Pb4La4Ti7O24 (P1) was studied in r²SCANh (remark: without LO-TO splitting), where its highest phonon wavenumber at q = 0 (without LO–TO splitting) equals 816 1/cm.
Within PBEsol, ScLiS$_2$ (P-3m1) (remark: without LO-TO splitting) is found to have a highest phonon wavenumber at q = 0 (without LO–TO splitting) of 425 1/cm.
Within PBEsol, ordered Ba$_{0.25}$Ca$_{0.75}$Ge$_2$ (R32) (remark: without LO-TO splitting) is found to have a highest phonon wavenumber at q = 0 (without LO–TO splitting) of 251 1/cm.
Within r²SCAN, Pd$_2$MnAs (Fm-3m) (remark: has imaginary modes; without LO-TO splitting) is found to have a highest phonon wavenumber at q = 0 (without LO–TO splitting) of 180 1/cm.
Within HSE06+D3, cubic SrF2 (Fm-3m) (remark: without LO-TO splitting) is found to have a highest phonon wavenumber at q = 0 (without LO–TO splitting) of 293 1/cm. In experiments on it, the highest zone-centre phonon is 383 cm⁻¹ (fluorite, 300 K).
Hg$_4$CdSSe$_4$ (Imm2) was studied in PBEsol (remark: without LO-TO splitting), where its highest phonon wavenumber at q = 0 (without LO–TO splitting) equals 233 1/cm.
Within r²SCAN, SbPO4 (Cmcm) (remark: has imaginary modes; without LO-TO splitting) is found to have a highest phonon wavenumber at q = 0 (without LO–TO splitting) of 1061 1/cm. As measured, SbPO4 (monoclinic layered, P21/m) has a highest zone-centre phonon of 1053 cm⁻¹ (powder, 300 K, Raman scattering).
Within HSE06, Al$_4$Rh$_3$Ru (P4/mmm) (constrained to the RuCo$_3$Al$_4$ lattice) (remark: without LO-TO splitting) is found to have a highest phonon wavenumber at q = 0 (without LO–TO splitting) of 501 1/cm.
ScZrSi2P2 (P4mm) (on the lattice of ScZrSi2As2) was studied in PET-MAD-S 1.6 (machine-learned potential) (remark: without LO-TO splitting), where its highest phonon wavenumber at q = 0 (without LO–TO splitting) equals 317 1/cm.
Within EAM (force field), MgAu8 (I4/mmm) (remark: without LO-TO splitting) is found to have a highest phonon wavenumber at q = 0 (without LO–TO splitting) of 289 1/cm.
Within r²SCAN+rVV10, CHKN$_2$ (P2$_1$2$_1$2$_1$) (remark: without LO-TO splitting) is found to have a highest phonon wavenumber at q = 0 (without LO–TO splitting) of 3310 1/cm.
CuPdCo (Imm2) was studied in EAM (force field) (remark: without LO-TO splitting), where its highest phonon wavenumber at q = 0 (without LO–TO splitting) equals 234 1/cm.